First-principles data

We ran r2SCAN+rVV10 on tetragonal AgInSe2 (103)/hexagonal MoS2 (0001) and found that its interfacial work of separation is 0.23 J/m², its minimum distance across the interface d_min is 3.13 Å and its interfacial dipole energy is -0.01 eV.

We ran HSE06 with spin–orbit coupling on the GaAs0.1875Sb0.8125/GaSb heterojunction grown on InAs(001) and found that its conduction band offset ΔEc (positive if lower in GaAs0.1875Sb0.8125) is 0.245 eV, its valence band offset ΔEv (positive if lower in GaSb) is -0.057 eV, its calculated Eg(GaAs0.1875Sb0.8125) is 0.422 eV and its calculated Eg(GaSb) is 0.610 eV.

We ran r2SCAN on SrNiZn3 [Cmcm] and found that its occupation n_3d per Ni atom is 9.1, its occupied Ni 3d band center relative to the Fermi level is -1.73 eV, its occupation n_3d per Zn atom is 10 and its occupied Zn 3d band center relative to the Fermi level is -7.44 eV.

We ran r2SCAN on the (001) surface of Mg3Ta2O8 [C2/c] (ending in Mg over O, from the bulk band edges) and found that its E_vac − E_VBM is 7.75 eV.

We ran PBEsol on ordered CoPSe0.75S0.25 [R3] and found that its hole effective mass (harmonic mean over directions) is 0.424 m₀.

We ran r2SCAN+rVV10 on K2HI [Pnma] and found that its centroid of the K-projected phonon DOS is 103 1/cm, its centroid of the H-projected phonon DOS is 617 1/cm and its centroid of the I-projected phonon DOS is 57 1/cm.

We ran r2SCAN with HSE06 band edges on a N(S) center in SrSc2S4 [Pnma] (site 4c at 0.09 0.25 0.57, in the growth that favours it most) (remark: further charges may be stable) and found that its E_form at the VBM (q = +2) is 1.72 eV, its E_form at the VBM (q = +1) is 2.12 eV and its E_form at the VBM (q = -1) is 2.84 eV.

We ran rev-vdW-DF2 on a Hg(In) center in L12 Pt3In (1 in 8) and found that its electronic density of states near the Fermi level (within about 0.4 eV) is 0.734 states/eV per atom.

When CaTa4O11 (P6322) is measured, the band gap is 4.4 eV (powder). We ran vdW-DF3-opt2 on calciotantite (CaTa4O11) and found that its calculated VBM–CBM gap is 3.61 eV.

When ordered Ta1.5Nb0.5MnRu3 [I4mm] is calculated with MS-PBEl, the magnetic moment per atom is 0.74 μB per atom.

We ran r2SCAN on La2Au2Ge3 [Cmcm] and found that its La 5d projected DOS at the Fermi level (states/eV per La atom) is 0.36, its La 4f projected DOS at the Fermi level (states/eV per La atom) is 0.083, its Au 5d projected DOS at the Fermi level (states/eV per Au atom) is 0.059, its Ge 4s projected DOS at the Fermi level (states/eV per Ge atom) is 0.029 and its Ge 4p projected DOS at the Fermi level (states/eV per Ge atom) is 0.16.

We ran r2SCAN+rVV10 on AgBiCl4 [C2/c] and found that its E_f is -1.01 eV per atom.